HSE run on fluorite-type CoF₂ finished: magnitude of the largest Co magnetic moment within atomic spheres = 2.72 Bohr magnetons; vs expt.: CoF2 (P42/mnm): ordered moment 2.57 μB (for Co, at a low temperature)
HSE run on Mg₂CrTa₂O₈ (#2) finished: magnitude of the largest Cr magnetic moment within atomic spheres = 3.09 Bohr magnetons
HSE run on KNiScCl₆ (#149) finished: magnitude of the largest Ni magnetic moment within atomic spheres = 1.70 Bohr magnetons
HSE run on MgInTiCl₆ (#9) finished: magnitude of the largest Ti magnetic moment within atomic spheres = 0.83 Bohr magnetons